Task: estimate the r2SCAN result for Hf<sub>6</sub>SiBi<sub>2</sub> in P-62m.
Answer: E<sub>f</sub> -0.41 eV atom⁻¹

Task: estimate the HSE06+D3 result for perovskite barium zirconium sulfide in Pnma.
Answer: calculated direct gap E<sub>g</sub>^dir 1.76 eV
Measurements on it find a band gap of 1.88 eV (powder, diffuse reflectance).

Task: estimate the r²SCAN+rVV10 result for Mn<sub>2</sub>IrS<sub>6</sub> in P-1.
Answer: C<sub>45</sub> -0.1 GPa, C<sub>46</sub> 0.0 GPa and C<sub>56</sub> 21.8 GPa

Q: What does r²SCAN with the gap of HSE06, with independent particles give for potassium dimolybdate in P-1?
A: The largest principal refractive index in the long-wavelength limit is 1.96 and the single-oscillator energy E<sub>0</sub> is 8.1 eV.

Task: estimate the PBEsol result for Ti<sub>3</sub>GeN<sub>2</sub> in P6<sub>3</sub>/mmc.
Answer: phonon-limited electrical resistivity at 300 K in the lowest-resistivity direction 34.30 uOhm cm, ratio of the largest to the smallest principal resistivity 1.19, phonon contribution to the electrical resistivity at 77 K (Ziman formula) 2.73 uOhm cm, phonon-limited TCR at 300 K 0.446 % per K, τ<sub>Drude</sub>(300 K) 10.3 fs and PBEsol plasma energy 3.62 eV

Q: What does HSE06 + SOC give for positive charge carriers (holes) in Zn<sub>2</sub>ScSbO<sub>6</sub> in R3?
A: The thermopower S with 1e+18 carriers/cm³ at 300 K is 760 uV/K, the thermopower S with 1e+19 carriers/cm³ at 300 K is 561 uV/K, the thermopower S with 1e+20 carriers/cm³ at 300 K is 364 uV/K and the thermopower S with 1e+21 carriers/cm³ at 300 K is 171 uV/K.

Task: estimate the r2SCAN result for CdBeSe<sub>2</sub> in Pna2<sub>1</sub>.
Answer: C<sub>11</sub> 98.4 GPa, C<sub>12</sub> 48.3 GPa, C<sub>13</sub> 34.6 GPa, C<sub>22</sub> 107 GPa, C<sub>23</sub> 40.9 GPa and C<sub>33</sub> 122 GPa

Q: What does HSE06 + SOC give for conduction-band electrons in MoAlB MAB phase?
A: The thermopower S with 1e+18 carriers/cm³ at 300 K is -11 uV/K, the thermopower S with 1e+19 carriers/cm³ at 300 K is -11 uV/K, the thermopower S with 1e+20 carriers/cm³ at 300 K is -11 uV/K and the thermopower S with 1e+21 carriers/cm³ at 300 K is -5 uV/K.

Q: What does r²SCAN+rVV10 give for Rb2AgCl3 in Pnma?
A: The C<sub>44</sub> is 9.8 GPa, the C<sub>55</sub> is 9.2 GPa and the C<sub>66</sub> is 12.8 GPa.

Q: What does r2SCAN give for CuInCrS<sub>4</sub> in Imma?
A: The magnetization M is 0.29 μB per atom.

Q: What does r²SCAN+U give for MnMoO4 in I41/a?
A: The volume is 11.5 Å³/atom.
As measured, MnMoO4 (C2/m) has a volume of 14.23 Å³/atom (diffraction).

Task: estimate the r²SCAN+rVV10 result for Sn<sub>2</sub>SeS<sub>3</sub> in Cm.
Answer: C<sub>46</sub> -15.1 GPa